[r²SCANh] CsFeO2 (#46): calculated band gap = 4.32 eV
[r²SCAN] GaAs with 43% AlAs, doped with 10^18.4 cm⁻³ Zn, grown at 900 °C with anion share 0.55: log₁₀ of the hole density in cm⁻³ = 18.18, acceptor binding energy = 0.0488 eV, supersaturation Δμ = -0.974 eV
[r2SCAN] SrH (P-3m1): atomic volume = 26.0 A^3/atom
[r²SCAN, of the electrons alone] mercury titanate (#12): birefringence Δn = 0.466, refractive index (RI) = 2.394
[PBE force theorem] CuLaO6Tc2 (#155), transition: Néel: θCW (magnetic force theorem) = -623 K, width of the magnon spectrum from force-theorem calculations = 278 meV, spin-wave velocity (magnetic force theorem) = 98.6 km/s
[r2SCAN] Ca2Mn2CuAs3 (P63/mmc): volumetric mass density = 4.76 g/cc, energy above the convex hull of competing phases = 1 meV per atom, cohesive energy Ec = 3.82 eV/atom
[r²SCAN+rVV10] Hg3AlO2F6 (R-3m): volumetric mass density = 8.31 g/cc, energy above the convex hull of competing phases = 62 meV per atom, cohesive energy Ec = 3.41 eV/atom
[PBEsol] hexagonal zinc monosulfide, (0001) biaxial strain, ε = +1%: G_Hill = 33.74 GPa, VRH Young's modulus = 87.97 GPa, elastic tensor component C11 = 121.5 GPa, elastic tensor component C12 = 55.46 GPa, elastic tensor component C13 = 43.74 GPa [experiment: unstrained ZnS (P63mc): shear modulus = 33.3 GPa (single crystal), Young's modulus = 87.3 GPa (single crystal), C11 = 122 GPa (single crystal, ultrasonic), C12 = 59 GPa (single crystal, ultrasonic); unstrained ZnS (wurtzite (2H), P63mc): C13 = 45 GPa (single crystal, 298 K)]
[PBE] rock salt strontium monotelluride: calculated direct band gap = 2.488 eV [experiment: smallest direct gap = 3.6 eV (optical spectroscopy)]
[r2SCAN] AlOsU (#63): total magnetic moment per atom = 0.57 μB/atom
[r2SCAN] AlGaMn2 (#47), (110) facet, slab thickness = 6.5 Å: total magnetic moment per atom = 1.66 μB/atom
[MACE-MPA-0+D3(BJ) (machine-learned potential)] lithium tellurite (#15), two-dimensional crystal, thickness 1 layer: cleavage energy = 0.38 J m⁻²
[r2SCAN] Au2CsZn (#166): volumetric mass density = 8.29 g/cc, energy above the convex hull of competing phases = 49 meV per atom, cohesive energy Ec = 2.54 eV/atom, density of states at the Fermi level = 0.27 per eV per atom
[LAK] As2NbTa (#44), (100) biaxial strain, ε = +1.6%: calculated band gap = 0.00 eV
[LDA] bromellite (beryllium monoxide), under 3 GPa pressure: me* = 0.68 m_0
[r2SCAN] Au2In2Sn (#194): atomic volume = 23.4 A^3/atom
[PBE] Cs7PTe2 (#194): atomic volume = 55.9 A^3/atom
[r2SCAN] Al3F12KNa2 (#12): atomic volume = 14.4 A^3/atom
[PBEsol] zinc blende boron monophosphide: formation energy per atom = -0.44 eV/atom [experiment: formation enthalpy = -27.6 kcal/mol (cubic, 298 K)]
[PBE] B2 cobalt monoaluminide, uniaxially strained by +2.25% along [110], zero transverse strain: min. optical phonon freq. at Γ (imag. as negative) = 300.8 cm-1
[r2SCAN] CsBiO2 (C2/c): largest principal effective mass of holes = 12.628 m_0, energy separation to the next band at the valence band maximum = 0.85 eV
[G0W0@r²SCAN] perovskite KMgF3 (Pm-3m): smallest direct quasiparticle gap from G0W0 on top of r2SCAN = 12.75 eV, difference between the direct and fundamental band gaps (G0W0 from r2SCAN) = 0.33 eV
[r2SCAN] Fe2GeSi (#4): total magnetic moment per atom = 0.00 μB/atom [experiment: FeSi0.5Ge0.5 (alloy, P213): saturation moment per atom = 0.1 μB (polycrystal, spontaneous moment)]
[r2SCAN] CuYZn (#44): atomic volume = 18.6 A^3/atom
[r2SCAN] AlCu (#156): atomic volume = 13.5 A^3/atom [experiment: AlCu (C2/m): volume = 14.03 Å³/atom (diffraction)]
[PET-OMAD-S (machine-learned potential)] Ga2AlSb3 (P3m1): atomic volume = 28.7 A^3/atom
[r²SCAN+rVV10] As2Te (P-3m1): formation energy per atom = 0.05 eV/atom
[PBE] TaW6 (I4/mmm), -1.5% biaxial strain in the (001) plane: atomic volume = 16.1 A^3/atom
[an estimate of Eu²⁺'s light (r²SCAN+U ΔSCF and a learned potential's force constants, scaled to measurement)] cubic barium difluoride: Eu²⁺ 5d-4f PL energy (est.) = 2.89 eV
[r2SCAN] GaGeO5Y (#55): total magnetic moment per atom = 0.00 μB/atom
[GLLB-SC] antifluorite dilithium selenide (#225), (001) biaxial strain, ε = +0.5%: directionally averaged hole effective mass (harmonic mean) = 0.672 m_0
[phonons alone in r²SCAN, at 300 K] CuGa3La (#107): r2SCAN electron mean free path at 300 K = 9.8 nm